First-principles data

formula & space group & case & method & remark & result & measured \\
\hline
GaSeS & No. 1 & - & HSE06 & - & electronic part of the relative permittivity (εel) 6.47; refr. index 2.54; birefringence 0.549; normal-incidence reflectance below the band gap 0.190; electronic polarizability 10.8 Å³ per formula unit & - \\
C6H13O3P & No. 11 & - & r2SCAN+rVV10 & - & electron occupation of the 2p subshell per oxygen atom 5.0; DOS-weighted average of E − E_VBM over occupied O 2p states -3.26 eV & - \\
NaCdSbS3(1 1 0) & No. 15 & d_slab = 8.5 Å & LAK & - & surface electron affinity χ 4.0 eV & - \\
ZrPt2 & No. 62 & - & r2SCAN & - & DOS(EF) (with SOC) 0.24 per eV per atom; cohesive energy with SOC 6.36 eV atom⁻¹ & - \\
Rb6SnF12 & No. 148 & - & r2SCAN & - & N_5s(EF) of Sn in states/(eV·Sn atom) 0.00; N_5p(EF) of Sn in states/(eV·Sn atom) 0.00; N_2p(EF) of F in states/(eV·F atom) 1.17 & - \\
Sr2InNbO6 & P21/c & - & PBE+D3 & - & electronic part of the relative permittivity (εel) 4.72 & - \\
Sc3Ni4Sn2 & No. 164 & - & r2SCAN & - & atomic volume 16 Å^3/atom & - \\
Ba2Ti6O11N2 & No. 8 & - & r2SCAN & without LO-TO splitting & highest-frequency Γ mode without LO–TO splitting 861 cm-1 & - \\
LiCa2SiN3 & No. 14 & - & r2SCAN & - & 1D u_rms(Li) at 298 K 0.116 Å; 1D u_rms(Ca) at 298 K 0.089 Å; 1D u_rms(Si) at 298 K 0.068 Å; 1D u_rms(N) at 298 K 0.086 Å & - \\
CuSeS & No. 31 & - & r2SCAN & - & N_3d(EF) of Cu in states/(eV·Cu atom) 0.38; N_4p(EF) of Se in states/(eV·Se atom) 0.53; N_3p(EF) of S in states/(eV·S atom) 0.37 & - \\
W2Co3Ir3 & No. 6 & - & r2SCAN & - & normalized volume derivative of the magnetic moment, (V/M)(dM/dV) 2.65; bulk modulus under hydrostatic loading 294 GPa & - \\
Bi2Cu5B4O14 & No. 2 & - & r2SCAN & - & E_f -1.6 eV atom⁻¹ & - \\
Ti3FeIr2(1 0 1) & No. 123 & d_slab = 8.4 Å & r2SCAN & doubtful & DOS near EF (about ±0.2 eV) 0.640 states/eV per atom & - \\
Sr2YbTaO6 & No. 14 & for T = 600 K & r2SCAN & - & median mean free path of heat carriers 12 nm; median group velocity of heat-carrying phonons 2.7 km s⁻¹; median phonon scattering time for heat-carrying modes 4.5 ps & - \\
Sc4NiRh(1 1 1) & No. 97 & - & r2SCAN & - & E_surf 1.5 J/m² & - \\
cubic ZrW2O8 & No. 198 & - & PBE & - & isotropic shear modulus 31.1 GPa; effective isotropic Young modulus Y 83.7 GPa; ν_iso 0.345; stiffness matrix element C11 140 GPa; stiffness matrix element C12 64.7 GPa; stiffness matrix element C13 64.7 GPa & C11 128.4 GPa (alpha, cubic, 300 K, resonant ultrasound), C12 75.5 GPa (0 K, resonant ultrasound) \\
C6H6CuIN2O & No. 14 & - & r2SCAN+SOC & - & VB spin splitting 0.00 meV; VB spin-splitting coefficient α 0.00 eV Å; spin splitting of the conduction band 0.00 meV; spin-splitting strength α in the conduction band 0.00 eV Å & - \\
SrLa2InN & P4/mmm & - & r2SCAN & - & atomic volume 28 Å^3/atom & - \\
Y3Cu2Zn7 & No. 166 & - & r2SCAN & - & interband ε2 at 3 eV 8.3; interband ε2 at 5 eV 8.0 & - \\
YbGaGe & No. 194 & - & r2SCAN & metallic, and in good metals electrons carry most of the heat & B/G 1.62; longitudinal sound velocity vL 3.63 km s⁻¹; vt 2.11 km s⁻¹; average speed of sound 2.34 km s⁻¹; Debye temperature TD 253 K; minimum lattice thermal conductivity κ_min 0.57 W/m-K & - \\
HfTa2Nb2 & R-3m & - & r2SCAN & - & atomic volume 19 Å^3/atom & - \\
LaMgInBi3 & P21/m & - & r2SCAN+rVV10 & - & G 18.0 GPa; Young's modulus 46.8 GPa; transverse contraction ratio 0.30; mass density 8.08 g cm⁻³; bulk modulus under hydrostatic loading 36.7 GPa; A^U 0.60 & - \\
Ta4NbS8 & No. 194 & - & r2SCAN & - & local magnetic moment on Nb 1.02 μ_B & - \\
NiPd4Cu5 & No. 123 & - & r2SCAN+SOC & - & total spin magnetisation (μ₀M_spin) 0.07 T & - \\